DFT results

Cs3GaTe3 (P-62m) by r²SCAN => atomic volume 50 Å^3/atom
NaCuS (Cmme) by HSE06 => atomic volume 19 Å^3/atom
CaAuSb (P63mc, hexagonal) by r²SCAN => atomic volume 25 Å^3/atom [measured: CaAuSb (P63/mmc): volume 23.85 Å³/atom (diffraction)]
aluminum orthoarsenate (C2221, orthorhombic) by r²SCAN => atomic volume 15 Å^3/atom [measured: AlAsO4 (P3121): volume 13.66 Å³/atom (diffraction)]
LaSn2Pb (P4/mmm, tetragonal) by PBEsol => atomic volume 27 Å^3/atom
sodium orthothioborate (R32, rhombohedral) by PBE => atomic volume 22 Å^3/atom [measured: Na3BS3 (C2/c): volume 20.90 Å³/atom (diffraction)]
InGaPS (P-3m1, trigonal) by r2SCAN+rVV10 => atomic volume 23 Å^3/atom
rock-salt sodium fluoride, at 4.5 GPa by PBEsol => atomic volume 12 Å^3/atom [measured: NaF (Fm-3m) at ambient pressure: volume 12.44 Å³/atom (303 K, diffraction)]
trimagnesium dibismuthide (C2/m, monoclinic) by PBEsol => atomic volume 28 Å^3/atom
manganese(IV) fluoride (P43212, tetragonal) by r2SCAN+U => atomic volume 23 Å^3/atom
MgFeO2 (I41/amd, tetragonal) by PBE+U => atomic volume 10 Å^3/atom
Be2ThB2O7 (Pmn21, orthorhombic) by PBEsol => atomic volume 8 Å^3/atom
Y3PbC (Pm-3m, cubic) by PET-OMAD-S (machine-learned potential) => atomic volume 23 Å^3/atom
Sc2RuAu (Fm-3m, cubic) by r²SCAN => atomic volume 18 Å^3/atom
Ba2AsH (P4/nmm, tetragonal) by r2SCAN+rVV10 => atomic volume 28 Å^3/atom
nitrate of potash (C2/c, monoclinic) by r²SCAN => atomic volume 16 Å^3/atom [measured: KNO3 (R3m): volume 15.04 Å³/atom (123 K, diffraction)]
Ca2Zr2Co3Si3 (P4/nmm) by r²SCAN => atomic volume 19 Å^3/atom
α-zirconium nitride iodide (Pmmn, orthorhombic) by rev-vdW-DF2 => atomic volume 24 Å^3/atom
fluorite-type scandium(II) hydride by PBE => atomic volume 9 Å^3/atom [measured: volume 9.12 Å³/atom (diffraction)]
calcium metagermanate (R-3c, rhombohedral) by PBE+D3(BJ) => atomic volume 15 Å^3/atom [measured: CaGeO3 (Pnma): volume 10.32 Å³/atom (diffraction)]
Be2ScF7 (Immm, orthorhombic) by r²SCAN => atomic volume 19 Å^3/atom
Lu2Bi2O5Se (I-4m2, tetragonal) by HSE06+D3 => atomic volume 16 Å^3/atom
Li2ZnSnS4 (I-42m, tetragonal), +0.75% uniaxial strain along [100] by r²SCAN => atomic volume 21 Å^3/atom
Hf2VCN2 (P3m1, trigonal) by r²SCAN => atomic volume 11 Å^3/atom